Within r2SCAN meta-GGA, HgNbO$_{3}$ (space group #98) is found to have a volume per atom of 15.3 Å3/atom.
Within DFT (PBEsol), SrGaSnH (space group #156) (+0.8% (0001) biaxial strain) is found to have a lowest zone-center optical phonon frequency (negative if imaginary) of 105.1 cm-1.
Within r²SCAN+rVV10, PdSeS (space group Pc) is found to have a mass per unit volume of 5.86 g/cm³, a signed distance to the hull of all other phases (positive above) of 13 meV atom⁻¹ and an atomization energy per atom of 3.72 eV per atom.
BaLa2C6 (space group I4/mmm) was studied in r²SCAN+rVV10, where its mass per unit volume equals 4.86 g/cm³, its signed distance to the hull of all other phases (positive above) equals 72 meV atom⁻¹, its atomization energy per atom equals 6.52 eV per atom and its DOS at the Fermi level equals 0.26 per eV per atom.
ZnO (space group F-43m) (at 3 GPa) was studied in DFT (PBEsol), where its lattice parameter a equals 4.521 Å, its mass per unit volume equals 5.848 g/cm³, its average nearest-neighbor distance equals 1.958 Å, its distance from oxygen to the closest atom in its first coordination shell equals 1.958 Å, its longest O–X distance (X = first-shell neighbor) equals 1.958 Å and its dilatation ΔV/V equals -1.922 %. Experiment gives ZnO (P63mc) at ambient pressure a density of 5.61 g/cm³ (theoretical density). Experiment gives ZnO (zinc-blende, F-43m) at ambient pressure a = 4.47 Å.
BiI$_{2}$Cl (space group #71) was studied in an optimally tuned hybrid (PBE-based, with a spin-orbit correction), where its calculated difference between the minimum direct gap and the fundamental gap with the optimally tuned hybrid functional equals 0.00 eV.
InGaSe2 (space group P-3m1) was studied in PBE+D3(BJ), where its lowest zone-center optical phonon frequency (negative if imaginary) equals 17.81 cm-1.
Within r²SCAN+rVV10, ZnSi$_{3}$C$_{2}$N$_{2}$ (space group #115) is found to have a mass per unit volume of 4.09 g/cm³ and an atomization energy per atom of 5.75 eV per atom.
Within r2SCAN meta-GGA, LiGe (space group #141) is found to have a width of the photon-energy interval showing hyperbolic behaviour of 0.00 eV, a chroma of 3, a L* of 79, a CIE a* of 2, a CIELAB yellow-blue coordinate b* of -3 and a minimum principal-axis plasma energy ħω_p,min of 4.58 eV.
Within r²SCAN+rVV10, Sr$_{2}$CaAg$_{2}$O$_{5}$ (space group #71) is found to have a minimum principal-axis plasma energy ħω_p,min of 0.55 eV, a flat-surface absorptance averaged over the solar spectrum of 66 %, a quasi-static Q$_{LSPR}$ (−ε$_{1}$/ε$_{2}$) at 633 nm of 0.00 and a reflectance R at λ = 633 nm of 18 %.
Li$_{3}$N (space group #221) was studied in r2SCAN meta-GGA, where its mass per unit volume equals 1.00 g/cm³, its signed distance to the hull of all other phases (positive above) equals 8 meV atom⁻¹ and its atomization energy per atom equals 2.82 eV per atom. In the lab, Li3N (hexagonal, P6/mmm) shows a density of 1.27 g/cm³ (298 K).
Within DFT (PBE), YCu (space group #221) is found to have a bulk modulus B of 70 GPa. Experimentally, it has a bulk modulus of 70.1 GPa (single crystal, from measured single-crystal elastic constants).
N$_{2}$S$_{5}$O$_{7}$ (space group #1) was studied in r²SCAN+D4, where its volume per atom equals 16.9 Å3/atom.
Within r2SCAN meta-GGA, Mg$_{2}$(CN$_{2}$)Cl$_{2}$ (space group #12) (nonmagnetic calculation) is found to have a mass per unit volume of 2.54 g/cm³ and an atomization energy per atom of 4.59 eV per atom.
Within r²SCAN+rVV10, CsSnIBr$_{2}$ (space group #26) is found to have a formation energy from the elements of -1.25 eV per atom.
Within PBEsol on HSE06 bands + spin-orbit coupling, zinc-blende ZnSe (space group #216) (uniaxially strained by -2% along [111]) is found to have an electron mobility averaged over all directions at room temperature of 803.2 cm²/Vs, a μ$_{e}$ along the stress axis at room temperature of 783.1 cm²/Vs, an average electron mobility perpendicular to the stress at room temperature of 813.3 cm²/Vs, a hole mobility at room temperature averaged over x, y and z of 110.1 cm²/Vs, a μ$_{h}$ along the stress axis at room temperature of 200.0 cm²/Vs and a 300 K mobility of holes averaged over directions perpendicular to the stress of 65.15 cm²/Vs. In the lab, ZnSe (F-43m) shows an electron mobility of 530 cm²/(V s) (300 K, undoped). In the lab, unstrained ZnSe (F-43m) shows a hole mobility of 28 cm²/(V s) (298 K).
Within r2SCAN meta-GGA, scheelite-type KIO$_{4}$ is found to have a mass per unit volume of 3.71 g/cm³, a signed distance to the hull of all other phases (positive above) of 78 meV atom⁻¹ and an atomization energy per atom of 3.00 eV per atom. When it is measured, the density is 3.618 g/cm³ (tetragonal, 288 K).
Within r²SCAN+rVV10, Cu2CdSnTe4 (space group I-42m) is found to have a mass per unit volume of 6.07 g/cm³, a signed distance to the hull of all other phases (positive above) of 12 meV atom⁻¹ and an atomization energy per atom of 3.13 eV per atom. As measured, it has a density of 6.1318 g/cm³ (tetragonal, calculated from lattice parameters, X-ray diffraction).
Within DFT (PBE), rutile TiO2 (space group P42/mnm) is found to have an average high-frequency dielectric constant of 7.924 and a zero-frequency electronic refractive index (directional average) of 2.815. Experiment gives it an electronic permittivity of 7.37 (rutile, weighted mean over directions) and a refractive index of 2.6 (rutile, single crystal, at 1000 nm).
NiPS (space group #14) was studied in r2SCAN meta-GGA, where its mass per unit volume equals 4.35 g/cm³, its signed distance to the hull of all other phases (positive above) equals 28 meV atom⁻¹ and its atomization energy per atom equals 4.09 eV per atom.
CaGaGeH (space group #156) was studied in DFT (PBEsol) (remark: without LO-TO splitting), where its highest-frequency Γ mode without LO–TO splitting equals 1186 cm-1.
Within r²SCAN+U, CaMnCl6 (space group R3) is found to have a maximum atomic magnetic moment μ$_{max}$ of 3.18 Bohr magnetons, a saturation magnetisation μ_0M_s of 0.16 T and an energy gain of the FM state over the most stable alternative spin configuration of 2 meV per magnetic atom.
Within r2SCAN meta-GGA, Ba$_{2}$MgF$_{6}$ (space group #186) is found to have a calculated energy band gap of 7.80 eV.
Within DFT (PBEsol), the (100) surface of WP2 (space group C2/m) (14.8 Å film) is found to have an E$_{surf}$ of 1.80 J m-2.
Within r²SCAN+D4, Sb$_{2}$O$_{2}$(SO$_{4}$) (space group #15) is found to have a mass per unit volume of 4.56 g/cm³ and a signed distance to the hull of all other phases (positive above) of 19 meV atom⁻¹. Experiment gives Sb2O2(SO4) (phase not stated) a density of 4.89 g/cm³ (298 K).
Y$_{2}$HgF$_{7}$ (space group #2) was studied in DFT (PBE), where its mass per unit volume equals 5.61 g/cm³, its signed distance to the hull of all other phases (positive above) equals 42 meV atom⁻¹ and its atomization energy per atom equals 5.16 eV per atom.
KLiZnO$_{2}$ (space group #12) was studied in r2SCAN meta-GGA, where its mass per unit volume equals 3.75 g/cm³, its signed distance to the hull of all other phases (positive above) equals -29 meV atom⁻¹ and its atomization energy per atom equals 3.63 eV per atom.
L12 AuAg3 (space group Pm-3m) was studied in EAM (force field), where its volume per atom equals 16.8 Å3/atom.
Mn$_{2}$Co$_{4}$InSb (space group #123) was studied in DFT (PBE), where its mass per unit volume equals 9.01 g/cm³, its signed distance to the hull of all other phases (positive above) equals 19 meV atom⁻¹, its atomization energy per atom equals 4.14 eV per atom and its DOS at the Fermi level equals 0.37 per eV per atom.
Within r2SCAN meta-GGA, K$_{2}$NbO$_{3}$(OH) (space group #7) is found to have a signed distance to the hull of all other phases (positive above) of 5 meV atom⁻¹.
Within r²SCAN+U+rVV10, CoWCl$_{5}$ (space group #160) is found to have a mass per unit volume of 3.52 g/cm³.
PbGeO$_{3}$ (space group #99) was studied in HSE06 hybrid DFT, where its calculated minimum vertical gap between the valence and conduction bands equals 3.46 eV and its mass per unit volume equals 8.41 g/cm³. In experiments on PbGeO3 (phase not stated), the density is 6.54 g/cm³ (single crystal).